DFT results

HSE predicts that trigonal GaAlVF6 (space group P312) has a calculated bandgap energy of 3.63 eV.
HSE predicts that trigonal BaEu2I6 (space group P-31m) has a calculated bandgap energy of 3.40 eV.
DD-r²SCANH predicts that cubic SiF4 (space group I-43m) (4 GPa) has a calculated bandgap energy of 15.11 eV.
HSE predicts that monoclinic LiAuF4 (space group C2/c) has a calculated bandgap energy of 4.34 eV.
HSE gives orthorhombic EuB2O4 (space group Pbcn) a calculated bandgap energy of 2.47 eV.
HSE gives cubic Ba4MnSb3O12 (space group Im-3m) a calculated bandgap energy of 0.00 eV.
PBEsol+SOC gives fcc Zr a calculated bandgap energy of 0.00 eV. Experimentally, Zr (hexagonal, P63/mmc) has a band gap of 0 eV (a metal, no gap).
HSE predicts that monoclinic Na6HCl5 (space group C2/m) has a calculated bandgap energy of 5.87 eV.
HSE gives orthorhombic Y2Zr2S7 (space group Imm2) a calculated bandgap energy of 0.58 eV.
HSE predicts that tetragonal Ba3GeO5 (space group I4/mcm) has a calculated bandgap energy of 4.55 eV.
r²SCAN gives tetragonal YHfCu2 (space group P4/mmm) (with the lattice vectors of YHfZn2) a calculated bandgap energy of 0.00 eV.
r²SCAN predicts that BaCu2SnS4 (space group P3121) has a calculated bandgap energy of 0.76 eV. When BaCu2SnS4 (P3121) is measured, the band gap is 1.96 eV (powder, 295 K, diffuse reflectance).
GW (G0W0 from HSE06) gives InAlP2 (space group P-4m2) (+3% biaxial strain in the (100) plane, other dimensions held) a calculated bandgap energy of 2.10 eV. In the lab, In0.5Al0.5P (zincblende random alloy, F-43m) shows a smallest direct gap of 2.6 eV (film, low-temperature optical absorption).
HSEsol predicts that MgGeSnS3 (space group P3m1) has a calculated bandgap energy of 0.59 eV.
r²SCAN gives Na3TcN3 (space group P21/c) a calculated bandgap energy of 1.50 eV.
GGA-PBEsol predicts that orthorhombic GaAl4N5 (space group Imm2) has a calculated bandgap energy of 3.06 eV.
HSE predicts that trigonal LiInThCl6 (space group P-31c) has a calculated bandgap energy of 4.30 eV.
HSE gives monoclinic ReSi17N24 (space group Pm) a calculated bandgap energy of 1.94 eV.
HSE gives orthorhombic LaBiAl2O6 (space group Cmc21) a calculated bandgap energy of 5.19 eV.
BEEF-vdW gives antiperovskite Mn3PtN (with the lattice vectors of Mn3CuN) a calculated bandgap energy of 0.00 eV.
OFR2 predicts that tetragonal Cs4TaV3N8 (space group P-4m2) (with the lattice vectors of Cs4TaNb3N8) has a calculated bandgap energy of 0.62 eV.
HSE predicts that Sr2NiCmO6 (space group Fm-3m) has a calculated bandgap energy of 0.00 eV.
HSE predicts that LuTlS2 (space group R-3m) (on the lattice of LaTlS2) has a calculated bandgap energy of 2.14 eV.
r²SCAN gives rhombohedral Nb3Mo4 (space group R-3) a calculated bandgap energy of 0.00 eV.